Simulation summary

CaIrCoSi2 (No. 119) | HSE06 | B0: 136 GPa
LaRuRhB2 (No. 22) | r²SCAN | B0: 174 GPa
NiZr(BO3)2 (No. 148) | r²SCAN+U | B0: 171 GPa
Y6Sb2Te3S (No. 12) | r²SCAN+rVV10 | B0: 68 GPa
SrMgAu2Si (No. 119) | r²SCAN | B0: 75 GPa
Ti3GeN (No. 63) | PBEsol | B0: 181 GPa
MgHfAu4 (No. 12) | r²SCAN | B0: 134 GPa
monoclinic Ga2S3 | r²SCAN | B0: 40 GPa [measured: bulk modulus = 47 GPa (powder, high-pressure X-ray diffraction)]
Nb2NiCu (No. 123) | r²SCAN | B0: 189 GPa
NbVW (No. 74) | r²SCAN | B0: 229 GPa
Sc5Co4Cu (No. 123) | r²SCAN | B0: 98 GPa
SrSnSe2 (No. 26) | r²SCAN | B0: 35 GPa
Zn17W18TcN36 (No. 8) | r²SCAN | B0: 284 GPa
Na3Tl2InO6 (No. 12) | MACE-MPA-0 (machine-learned potential) | B0: 73 GPa
FeRhPd2 (No. 123), with the lattice vectors of FeRhNi2 | PBEsol | B0: 473 GPa
Ba2La2Cu2Ti2O11 (P4/mmm) | r²SCAN | B0: 146 GPa
Sr2BiRuO6 (No. 14) | r²SCAN | B0: 138 GPa
ZnTiN2 (No. 122) | r²SCAN | B0: 172 GPa
Ca2CuAu3Al4 (P-4m2) | r²SCAN | B0: 88 GPa
C6H22N4OS3Sn (No. 2) | r²SCAN+rVV10 | B0: 19 GPa
Ru3Pt2 (R-3m) | r²SCAN | B0: 303 GPa
Y3AlC (No. 221) | r²SCAN+rVV10 | B0: 85 GPa
FeCo4Ni4 (No. 139) | r²SCAN | B0: 216 GPa
BaMgZn2Ge2 (No. 164) | r²SCAN | B0: 56 GPa
NiRh2F12 (No. 2) | r²SCAN+U+rVV10 | B0: 31 GPa
TiFe4Ir (F-43m) | rVV10 | B0: 194 GPa
Ca7Pt2Au2 (No. 44) | r²SCAN | B0: 45 GPa
InGa4P5 (Imm2) | PET-MAD-S 1.6+D3(BJ) (machine-learned potential) | B0: 78 GPa
Na2Ba2UO2S4 (No. 2) | r²SCAN | B0: 43 GPa
Ti2CdN (No. 63) | PET-OMat-S (machine-learned potential) | B0: 120 GPa
TiCoB3 (No. 63) | r²SCAN | B0: 280 GPa
Ba4Bi3InO12 (No. 229) | r²SCAN | B0: 124 GPa